Computed values

Q: What does r²SCAN give for MoNi (Pm-3m, #221) (on the lattice of WMo)?
A: The net magnetization is 0.63 Bohr magnetons per atom.

Q: What does r²SCAN give for ReCaO3 (C2221, #20)?
A: The ρ is 7.45 g/cm^3 and the cohesive energy is 5.86 eV/atom.

Task: estimate the optB86b-vdW result for In2Tl3Cl7 (R3, #146).
Answer: net magnetization 0.00 Bohr magnetons per atom

Measurements on unstrained SiO2 (P42/mnm) find an optical gap of 8.75 eV (single crystal, 290 K, optical absorption threshold).
Task: estimate the HSE06@PBE result for low quartz (SiO2) (-0.5% biaxial strain in the (0001) plane).
Answer: calculated minimum direct energy gap 7.991 eV

Task: estimate the r²SCAN result for Fe2SrN3 (Cmc21, #36).
Answer: maximum atomic magnetic moment μ_max 2.64 μ_B, spontaneous magnetization 0.00 T, abs(P(E_F)) 0.0 % and E(lowest non-FM order) − E(FM) -355.8 meV per magnetic atom

Task: estimate the r2SCAN+U result for Ti2CoSrO6 (R3, #146).
Answer: atomic volume 11.3 Å^3/atom

Q: What does GGA-PBEsol give for Pt2Si (I4/mmm, #139) (at 5 GPa)?
A: The lowest optical phonon frequency at Γ (imaginary shown as negative) is 146.2 cm^-1.

Q: What does r²SCAN give for CaOs2Ge2 (I4/mmm)?
A: The calculated band gap is 0.00 eV.

Task: estimate the phonons alone in PBEsol, at 300 K, with spin-orbit coupling result for YbCu2Si2 (I4/mmm).
Answer: ρ_ph(300 K) with SOC 8.74 μΩ cm

Q: What does HSE give for ScAsO4 (I41/a, #88)?
A: The calculated E_g^dir is 5.84 eV.

Task: estimate the GGA-PBEsol result for HgBeS2 (P-4m2, #115).
Answer: lowest optical phonon frequency at Γ (imaginary shown as negative) 66.15 cm^-1

Q: What does r²SCAN give for neutral V_Al in IrAl (R-3m, #166) (32-atom cell, Al-rich)?
A: The formation energy E_f is 2.14 eV.

Measurements on ZnSe (F-43m) find a band gap of 2.7 eV (bulk).
Q: What does HSEsol give for zinc-blende ZnSe (F-43m)?
A: The calculated minimum direct energy gap is 2.381 eV.

Task: estimate the isotropic Eliashberg theory in PBEsol result for RhMg2H6 (Fm-3m, #225).
Answer: isotropic Eliashberg T_c 68.4 K

Task: estimate the GGA-PBEsol result for NaO3F (P213, #198).
Answer: static dielectric constant ε_0 6.5

Task: estimate the r2SCAN+D4 result for Zr2BBr2 (R-3m, #166).
Answer: sliding energy barrier 0.79 meV/Å^2 and interlayer sliding barrier (at the harder gap if there are two) 0.79 meV/Å^2